Calculated properties

compound & symmetry & system & theory & remark & result & lab value \\
\hline
barium metastannate & Imma & - & vdW-DF-cx & - & volume per atom 14.1 Å3/atom & BaSnO3 (Pm-3m): volume 13.87 Å³/atom (diffraction) \\
RuAl2 & I4/mmm & Mg substituting for Ru, 1 in 9 & r2SCAN & - & unit-cell edge length a 3.141 Å; c-axis length 8.505 Å; mean dopant–neighbour distance over the 14 closest atoms 2.829 Å; change in average atomic volume 1.953 % & - \\
Sr6Ag5Sn & Cmmm & - & r2SCAN & - & unscreened intraband plasma energy 3.20 eV; smallest principal value of unscreened ħω_p 3.09 eV; lowest plasmon energy 6.99 eV; −Re(ε)/Im(ε) at a wavelength of 633 nm 0.55; solar absorptance of an opaque sample 41 %; T_lum (film thickness 10 nm) 46 % & - \\
Ni0.375Mg0.625O & Fm-3m & random alloy & r2SCAN+U & - & mixing enthalpy ΔH_mix -6.6 meV per atom; regular-solution coefficient of the mixing energy -0.056 eV per shared site; density 4.79 g/cm^3; departure of the cell volume from Vegard's law (positive if larger) -0.1 % & - \\
Cs2In2(Te4O10)(TeO3)2 & P-1 & - & r2SCAN & - & ratio of bulk to shear moduli (K/G) 1.80; longitudinal speed of sound 3.31 km/s; sound velocity v_T (shear mode) 1.87 km/s; average elastic wave velocity v_m 2.08 km/s; T_Debye 234 K; lower limit of lattice thermal conductivity 0.56 W m-1 K-1 & - \\
WMo3Se2S6 & P3m1 & - & r2SCAN & signs depend on the cell's orientation & second-harmonic generation coefficient d22 -8.63 pm/V; second-harmonic generation coefficient d33 1.67 pm/V; second-harmonic generation coefficient d31 1.39 pm/V & - \\
Y5Zn2In & I4/mcm & - & r2SCAN & - & In NQCC (absolute value) 62.6 MHz; maximum indium nuclear quadrupole resonance (NQR) frequency 10.4 MHz & - \\
Ti3W2MoB4 & Amm2 & - & r2SCAN & - & C44 224 GPa; C55 215 GPa; C66 224 GPa & - \\
CrB-type YGe & - & -1.2% [100] uniaxial strain & PET-OMat-S (machine-learned potential) & - & wavenumber of the lowest-lying optical phonon at the Brillouin zone centre (negative if imaginary) 100.7 1/cm & - \\
VO(OH) & I4/m & - & PBEsol & - & enthalpy of formation -1.79 eV/atom & - \\
amorphous Zr0.7Y0.21Hf0.09O1.676N0.146 & - & - & r2SCAN+rVV10 & a learned potential made the glass & harmonic specific heat at 500 K 0.497 J/(g K); harmonic specific heat at 600 K 0.512 J/(g K) & - \\
calcium metaniobate (001) surface & C2/m & top layer a half-occupied layer of Ca, then O & r2SCAN & - & specific surface energy 0.98 J/m2 & - \\
largely disordered IrMg/amorphous HfO2 stack & - & - & r2SCAN with HSE06 band edges & a learned potential made the glass; doubtful & hole Schottky barrier 3.896 eV & - \\
Y8GaTe4S3 & R-3m & - & r2SCAN+rVV10 & - & C11 133 GPa; C12 36.6 GPa; C13 53.0 GPa; C33 125 GPa; C44 61.8 GPa; C14 -22.9 GPa & - \\
8H-zinc(II) sulfide & - & - & HSE06 & - & calculated smallest valence-to-conduction band gap at the same k-point 3.393 eV & band gap 3.83 eV (8H) \\
CaGeSe2 & R-3m & - & r2SCAN+rVV10 & - & shear modulus G 38 GPa; Young modulus 94 GPa & - \\
Cd3BeS4 & I-42m & F on S's site, in the growth that favours it most & r2SCAN with HSE06 band edges & further charges may be stable & formation energy at the VBM for charge state +1 -0.14 eV; formation energy at the VBM for charge state -1 3.69 eV & - \\
Y4GaSe3 & Pm-3m & - & r2SCAN & - & calculated band gap E_g 0.00 eV & - \\
namansilite (NaMnSi2O6) & - & ISPIN = 1 & r2SCAN & - & unit-cell edge length a 9.570 Å; unit-cell edge length b 8.546 Å; c-axis length 5.181 Å; density 3.773 g/cm^3; mean nearest-neighbor separation 1.720 Å & NaMnSi2O6 (C2/c): a = 9.513, b = 8.621, c = 5.354 Å (295 K, on the paper's own axes); NaMnSi2O6 (clinopyroxene, C2/c): density 3.51 g/cm³ \\
Mg4TeSe2S & P-4m2 & S_{Se}, under the most favorable growth conditions for the defect & r2SCAN+rVV10 with HSE06 band edges & - & midgap formation energy 0.17 eV & - \\
Ba3(BO3)As & P6_3/mmc & Fe_{Ba}, Wyckoff 2b, (x, y, z) = (0, 0, 0.25) & r2SCAN with HSE06 band edges & - & acceptor ionization energy (0/-) 1.69 eV; transition level ε(0/-) measured down from the CBM 0.60 eV; transition level ε(-/2-) measured from the VBM 2.14 eV & - \\
RbKGa3 & I4/mmm & - & r2SCAN & - & average Rb Bader charge 0.67 e; average K Bader charge 0.75 e; average Ga Bader charge -0.47 e & - \\
GaSe2 & P1 & - & r2SCAN+SOC & The undoped crystal's own electrons and holes change the coefficient by 10 μV/K or more up to 10¹⁸ per cm³ at 900 K, and the second set's often at heavier doping and lower temperature too. Those values hang on the gap, and on giving electrons and holes the same relaxation time. r2SCAN usually makes a gap too narrow. HSE06 gives these bands a gap of 1.57 eV & Seebeck coefficient α at 600 K without doping -611 uV/K; Seebeck coefficient α at 900 K without doping -437 uV/K & - \\
Sr2Pt3GaGe4 & P-4m2 & - & r2SCAN & - & unscreened intraband plasma energy 4.94 eV; smallest principal value of unscreened ħω_p 3.25 eV; lowest plasmon energy 13.75 eV; −Re(ε)/Im(ε) at a wavelength of 633 nm 0.27; solar absorptance of an opaque sample 38 %; T_lum (film thickness 10 nm) 29 % & - \\
Fm-3m MgO(100) on Pm-3m SrTiO3(100) & - & - & r2SCAN+rVV10 with dielectric-dependent hybrid r2SCAN band edges & this method missed its lab check & valence band offset E_v(MgO) − E_v(SrTiO3) -1.30 eV; conduction band offset E_c(MgO) − E_c(SrTiO3) 3.75 eV & the interface of MgO with SrTiO3: valence band offset 0 eV (in size) \\
SrLaCuGe3 & Fmmm & - & r2SCAN & - & ħω_p 2.93 eV; r.m.s. Fermi speed 4.16 ×10⁵ m/s; ρ_0λ product 25.8 ×10⁻¹⁶ Ω m²; lowest plasma frequency ω_p 1.94 eV; largest principal value of ω_p 3.34 eV; ρλ product along the best axis 19.7 ×10⁻¹⁶ Ω m² & - \\
MnNiSi & Pnma & - & r2SCAN & without LO-TO splitting & ω_max(Γ) 432 1/cm & - \\
ordered Hf0.875Zr0.125O2 & P-1 & - & HSE06 & - & calculated E_g^SOC 5.59 eV & - \\
Fe7Ga & I4/mmm & - & r2SCAN & - & enthalpy of formation -0.06 eV/atom & - \\
wurtzite-stannite Cu2HgGeS4 & Pmn2_1 & Hg_{Cu}, under the most favorable growth conditions for the defect & r2SCAN with HSE06 band edges & further charges may be stable & midgap formation energy 0.43 eV & - \\
ordered Hg0.25Zn0.75S & P-43m & - & r2SCAN+SOC & - & Seebeck coefficient α at 900 K without doping -610 uV/K & - \\
Zn5In18AlO5N19 & Pm & - & r2SCAN+rVV10 & - & volume per atom 14.4 Å3/atom & - \\